Simulation summary

Ta4AlC3 MAX phase | r2SCAN | V/N 12.8 Å³ per atom; vs measured: volume = 12.64 Å³/atom (293 K, diffraction)
ZnO (F-43m), Tm on Zn's site | HSE06 (remark: further charges may be stable; 4f levels left out) | ε(+/0) − Ev 2.37 eV | Ec − ε(+/0) 0.03 eV
Ca3Zn3Ga8 intermetallic (Immm, no. 71) | r2SCAN | bandwidth of hyperbolic dispersion 0.00 eV | avg. Im ε_inter for λ from 800 to 2500 nm 41
potassium lithium niobium oxide K2LiNbO4 (P21/c, no. 14) | r2SCAN | me* (DOS) 0.61 m_e | effective conduction band density of states (300 K) 1.2e+19 cm⁻³ | energy difference between the first and second conduction bands 0.80 eV | effective hole mass 25 m_e | hole density-of-states effective mass 24 m_e | effective density of states in the valence band at 300 K 2.9e+21 cm⁻³
barium magnesium tin oxide BaMgSn2O6 (P4/mmm, no. 123) | r2SCAN | total magnetic moment per atom 0.00 μB per atom
MgInSn intermetallic (P2/m, no. 10) | r2SCAN | σ_abs/V for a small spherical nanoparticle in water at λ = 400–700 nm 8.2 μm²/μm³ | σ_abs/V for a small spherical nanoparticle in water at λ = 700–1350 nm 1.1 μm²/μm³
YSi2(11-20) [P6/mmm] on an AlAs(110) [F-43m] substrate | r2SCAN+rVV10 | shortest nearest-neighbor distance across the interface 2.48 Å | interface dipole potential step ΔV -0.74 eV
lanthanum titanium iron oxide LaTi2FeO6 (R3, no. 146) | r2SCAN | optical reflectivity at a wavelength of 589 nm 12.59 % | RI at 589 nm 2.091 | extinction coefficient κ (λ = 589 nm) 0.119 | RI at 193 nm 2.289 | extinction coefficient κ (λ = 193 nm) 1.147